Computed values

compound; symmetry; system; expt.; theory; remark; result
2H-S2V; -; -; -; HSE06; -; calculated min. direct gap 0.88 eV
Al3In2RhSc3; #189; -; -; r²SCAN; -; "optical absorption per unit volume of a small spherical particle in water between 400 and 700 nm 15 μm²/μm³; optical absorption per unit volume of a small spherical particle in water between 700 and 1350 nm 5.6 μm²/μm³"
Al3AsGaN3; #156; -; -; GGA-PBEsol; -; lowest ω_opt(Γ) (< 0 if imaginary) 57.41 cm-1
RbKCu2C4; P-4m2; at 4 GPa; -; HSE06; -; relative volume change -17.85 %
CaPu2Rb3S6; #12; -; -; r2SCAN+rVV10; -; average volume per atom 27.8 Å^3/atom
2H-TaS2; P63/mmc; -; formation enthalpy -1.223 eV/atom (powder, Kubaschewski's thermochemical tables); HSE06+D3(BJ); doubtful: it includes the strain energy of another functional's geometry; enthalpy of formation -1.23 eV per atom
CoIr9Rh2; #123; -; -; r²SCAN; -; absolute local spin moment on Co including SOC 1.96 μ_B
Ag3SF2; Immm; -; -; r²SCAN; -; phonon-limited electrical resistivity at 300 K in the lowest-resistivity direction 28.20 μΩ-cm